HSE run on C12H14N2O4S (No. 7) finished: calculated smallest valence-to-conduction band separation at the same k-point = 3.95 eV, calculated fundamental gap including spin–orbit effects = 3.78 eV
r²SCAN run on Na5NdW4O16 (I41/a) finished: ratio of bulk modulus to shear modulus = 2.44, longitudinal sound velocity = 3.89 km/s, transverse elastic wave velocity v_t = 2.01 km/s, mean sound velocity v_m = 2.25 km/s, Debye temperature T_D = 273 K, lower limit of lattice thermal conductivity = 0.73 W/m·K
SCAN run on ε-indium(II) selenide finished: calculated band gap = 0.74 eV [expt.: band gap = 1.31 eV (4 K, near-band-edge photoluminescence peak)]
r²SCAN run on SrAsP2 (C2/m) finished: real permittivity ε′ at 633 nm = 13, imaginary relative permittivity (2nk) at 633 nm = 6.0
r2SCAN+rVV10 run on C11H17N3O3 (Pc) finished: E above hull = 124 meV per atom, crystal binding energy relative to isolated atoms = 4.65 eV atom⁻¹, density = 1.47 g/cm3
r²SCAN run on tetragonal BaNi2As2 (No. 139) finished: lightness (L*) = 65, CIELAB a* (+ red, − green) = 3, colour coordinate b* = 6, colour coordinate C* (CIELAB) = 7
rVV10 run on C7H8N4Se (P21) (remark: doubtful: two programs disagree under rVV10) finished: orientationally averaged effective hole mass (harmonic average) = 3.186 m0
r2SCAN+rVV10 run on Ba4N2HCl (No. 166) finished: elastic constant C11 = 71.6 GPa, elastic constant C12 = 27.8 GPa, elastic constant C13 = 25.9 GPa, elastic constant C33 = 66.3 GPa, elastic constant C44 = 23.1 GPa, elastic constant C14 = -8.1 GPa
r2SCAN with HSE06 band edges run on silver pyrotungstate (No. 2), C incorporated on the O sublattice, site multiplicity 2, Wyckoff letter i, coordinates 0.3, 0.9, 0.8 finished: E(2-/0) - E_VBM = 1.91 eV, E_CBM - E(2-/0) = 0.95 eV
r²SCAN run on Sc4SbPSe2 (No. 10) finished: real permittivity ε′ at 633 nm = 5.3, imaginary relative permittivity (2nk) at 633 nm = 8.2
r2SCAN+rVV10 run on Y3Bi2As (No. 139) finished: reflectance dip wavelength = 390 nm, R_min at the reflectivity dip = 38 %
r2SCAN and r2SCAN+rVV10 run on BaAg2SnSeS3 (No. 1) (remark: signs depend on the cell's orientation) finished: 62 component of the linear electro-optic tensor r = 1.83 pm/V, 13 component of the linear electro-optic tensor r = 1.74 pm/V, 31 component of the linear electro-optic tensor r = 1.50 pm/V, 23 component of the linear electro-optic tensor r = -1.50 pm/V, 42 component of the linear electro-optic tensor r = -0.73 pm/V, 51 component of the linear electro-optic tensor r = 0.60 pm/V